{"formula": "4H-silicon carbide", "case": "substitutional phosphorus impurity at the silicon site next to a substitutional phosphorus impurity at the silicon site (P_{Si}–P_{Si})", "xc": "DFT-HSE06", "binding energy (positive if they attract) (P_Si(+1) + P_Si(+1) → P_Si–P_Si(+2)) [eV]": -0.51, "binding energy (positive if they attract) (P_Si(+1) + P_Si(+1) + e⁻ → P_Si–P_Si(+1)) [eV]": -0.19, "binding energy (positive if they attract) (P_Si(+1) + P_Si(+1) + 2 e⁻ → P_Si–P_Si(0)) [eV]": -0.09}
{"formula": "C222_1 BaNb2O6(001) with a Cmcm YSi(010) overlayer", "xc": "r²SCAN+rVV10 with HSE06 band edges", "remark": "this method failed a lab check: a barrier's change between two metals on one substrate", "electron barrier [eV]": 0.38, "hole barrier [eV]": 3.96}
{"formula": "magnesium nickel hydride (MgNi2H3)", "sg": "Cmce", "case": "conduction electrons", "xc": "r²SCAN + SOC", "remark": "The undoped crystal's own electrons and holes change the coefficient by 10 μV/K or more up to 10²¹ per cm³ at 300 K, up to 10²¹ at 600 K and up to 10²¹ at 900 K, and the second set's often at heavier doping and lower temperature too. Those values, of which some even have their sign reversed, hang on the overlap, and on giving electrons and holes the same relaxation time. r2SCAN can close a real gap", "Seebeck coefficient at 300 K (doping 1e+18 per cm³) [μV/K]": 0, "Seebeck coefficient at 300 K (doping 1e+19 per cm³) [μV/K]": 0, "Seebeck coefficient at 300 K (doping 1e+20 per cm³) [μV/K]": 1, "Seebeck coefficient at 300 K (doping 1e+21 per cm³) [μV/K]": 2}
{"formula": "Ba-Mg-In-Sn compound Ba2MgIn3Sn4", "sg": "P-4m2", "xc": "DFT-r2SCAN", "nearest neighbours (In–Sn) [Å]": 2.85, "nearest neighbours (Mg–Sn) [Å]": 2.98, "nearest neighbours (Ba–Sn) [Å]": 3.82}
{"formula": "strontium lutetium indium telluride (Sr2LuInTe4)", "sg": "Cmmm", "case": "ordering with P2/m symmetry, 62% of pairs unlike", "xc": "PET-OMat-S (machine-learned potential)", "energy relative to the P2/m order with 46% unlike pairs [meV/atom]": -59.13}
{"formula": "calcium metasilicate", "sg": "Imma", "xc": "DFT-r2SCAN", "energy above hull [meV/atom]": 194, "cohesive energy [eV/atom]": 6.14, "density [g/cm³]": 4.24, "observed": "CaSiO3 (wollastonite, triclinic, P-1): density = 2.905 g/cm³"}
{"formula": "samarium cobalt phosphide (SmCo2P2)", "sg": "I4/mmm", "xc": "DFT-r2SCAN", "nearest neighbours (Co–P) [Å]": 2.23, "nearest neighbours (Sm–P) [Å]": 3.02}
{"formula": "strontium yttrium zirconium oxide (Sr2YZrO6)", "sg": "P2_1/c", "xc": "DFT-r2SCAN", "field gradient Vzz (Sr) [×10²¹ V/m²]": -4.19, "field gradient's asymmetry (Sr)": 0.15, "quadrupole coupling size (Sr) [MHz]": 30.9, "highest NQR line (Sr) [MHz]": 5.14, "field gradient Vzz (Y) [×10²¹ V/m²]": 2.87, "field gradient's asymmetry (Y)": 0.67}
{"formula": "europium manganese oxide (EuMn2O5)", "sg": "Pbam", "xc": "r²SCAN+U", "volume [Å³ per atom]": 11.4, "observed": "volume = 11.26 Å³/atom (diffraction)"}
{"formula": "alpha-TiAu", "case": "(001) in-plane biaxial strain of -1%", "xc": "DFT-PBEsol", "density of states within about 0.2 eV of the Fermi level [states/eV per atom]": 0.498, "mean Fermi velocity [10⁵ m/s]": 4.119, "energy relative to the unstrained cell [meV/atom]": 1.883, "mean in-plane stress, positive in tension [GPa]": -1.782}
{"formula": "strontium gallium arsenide (SrGa2As2)", "sg": "P2/m", "xc": "DFT-r2SCAN", "electron Frohlich coupling": 0.268, "electron polaron binding [meV]": 6.5, "electron polaron mass [m_e]": 0.14, "hole Frohlich coupling": 0.428, "hole polaron binding [meV]": 10, "hole polaron mass [m_e]": 0.33}
{"formula": "indium antimonide-I", "xc": "r²SCAN+rVV10", "highest mode slope [cm-1/GPa]": 5.4, "highest mode Gruneisen parameter": 1.37, "least Gruneisen parameter of modes from 50 cm-1": 1.37, "bulk modulus [GPa]": 45, "observed": "bulk modulus = 46.9 GPa (298 K, from single-crystal elastic constants)"}
{"formula": "ordered Zn2Ta0.5Nb0.5N3", "sg": "C2", "xc": "DFT-r2SCAN", "volume [Å³ per atom]": 12.4}
{"formula": "Sc4Cr5MoO24", "sg": "P1", "xc": "DFT-HSE06", "calculated band gap with spin-orbit coupling [eV]": 3.17}
{"formula": "uranium diboride", "sg": "P6/mmm", "xc": "BLYP", "net moment [μB per atom]": 0.00}
{"formula": "strontium magnesium gallium nitride (SrMg2Ga2N4)", "sg": "Cm", "case": "at T = 600 K", "xc": "DFT-r2SCAN", "median free path (heat carriers) [nm]": 17, "median speed (heat carriers) [km/s]": 3.3, "median lifetime (heat carriers) [ps]": 5.0}
{"formula": "A-site-ordered perovskite CeCu3Fe4O12", "xc": "DFT-HSE06", "calculated band gap [eV]": 0.00}
{"formula": "MnSn(PO4)2", "sg": "P2_1/m", "xc": "r²SCAN+U", "rms displacement at 298 K (P, a) [Å]": 0.080, "rms displacement at 298 K (P, b) [Å]": 0.074, "rms displacement at 298 K (P, c) [Å]": 0.071, "rms displacement at 298 K (O, a) [Å]": 0.094, "rms displacement at 298 K (O, b) [Å]": 0.097, "rms displacement at 298 K (O, c) [Å]": 0.093}
{"formula": "Sr2LaSbO6", "sg": "P2_1/c", "xc": "DFT-r2SCAN", "energy above hull [meV/atom]": 0.0, "cohesive energy [eV/atom]": 5.56, "density [g/cm³]": 5.85, "formation energy with spin-orbit coupling [eV/atom]": -2.848, "observed": "Sr2LaSbO6 (cubic, Fm-3m): density = 5.91 g/cm³"}
{"formula": "74.3TiO2–13.8Nb2O5–6Sc2O3–6ZrO2 glass (mol%)", "xc": "r²SCAN+rVV10", "remark": "a learned potential made the glass", "density [g/cm³]": 4.26}
{"formula": "Li5La5Si4N12", "sg": "P-4b2", "case": "substitutional chromium impurity at the lithium site (Cr_{Li}), Wyckoff site 2c, atomic coordinates 0, 0.5, 0", "xc": "DD-RSH-CAM", "transition level above valence band (+3/+2) [eV]": 0.75, "transition level below conduction band (+3/+2) [eV]": 3.24, "transition level above valence band (+2/+1) [eV]": 1.67, "transition level below conduction band (+2/+1) [eV]": 2.32, "transition level above valence band (+1/0) [eV]": 2.95, "transition level below conduction band (+1/0) [eV]": 1.05}
{"formula": "CuZrNbO5", "sg": "P21/c", "case": "no spin", "xc": "r²SCAN+rVV10", "energy of formation [eV per atom]": -2.76}
{"formula": "Pa-Ni-Bi compound Pa2NiBi4", "sg": "P-4m2", "xc": "r²SCAN+rVV10", "states at the Fermi level [per eV per atom]": 0.95}
{"formula": "SrBi4Si3O13", "sg": "P6_3", "xc": "DFT-r2SCAN", "electronic permittivity": 4.23, "ionic permittivity": 20.7, "refractive index": 2.06, "birefringence": 0.060, "reflectance below the gap": 0.120, "electronic polarisability [Å³ per formula unit]": 36.2}
{"formula": "CsCl-type rubidium chloride", "xc": "r²SCAN+rVV10", "volume [Å³ per atom]": 29.3, "observed": "RbCl (Fm-3m): volume = 35.63 Å³/atom (diffraction)"}
{"formula": "strontium lanthanum indium telluride (Sr2LaInTe4)", "sg": "P2/m", "xc": "r²SCAN+rVV10", "calculated least direct gap [eV]": 0.71, "calculated band gap with spin-orbit coupling [eV]": 0.13}
{"formula": "In6AlN5Sb2", "sg": "R3m", "xc": "DFT-r2SCAN", "density [g/cm³]": 6.266, "mean distance to the nearest neighbour [Å]": 2.217, "lattice constant a [Å]": 3.388, "lattice constant c [Å]": 82.33, "mean distance from the N site to its 4 nearest neighbours [Å]": 2.122}
{"formula": "GaF3", "sg": "R-3c", "case": "at 300 K", "xc": "DFT-r2SCAN", "cubic forces at classical thermal displacements percent of harmonic": 17, "four phonon percent of heat carrying phonons scattering": 7, "tunnelling percent of conductivity": 4}
{"formula": "ordered Ta0.5Nb0.5", "sg": "P2_1/m", "xc": "DFT-r2SCAN", "elastic constant (C11) [GPa]": 249, "elastic constant (C12) [GPa]": 159, "elastic constant (C13) [GPa]": 157, "elastic constant (C22) [GPa]": 248, "elastic constant (C23) [GPa]": 158, "elastic constant (C33) [GPa]": 252}
{"formula": "Mg6SnO8", "sg": "Fm-3m", "xc": "optB88-vdW", "remark": "doubtful", "hole mass (harmonic mean over directions) [m_e]": 1.596}
{"formula": "Li2RuO4", "sg": "P4122", "xc": "DFT-r2SCAN", "site moments (Ru) [μB]": 0.93}
{"formula": "63ZnO–37SnO2 glass (mol%)", "xc": "r²SCAN+rVV10", "remark": "a learned potential made the glass", "density [g/cm³]": 6.165, "Young's modulus [GPa]": 115.232, "mean coordination of the cations": 4.934, "mean bond length [Å]": 2.029, "formation energy [eV/atom]": -1.664}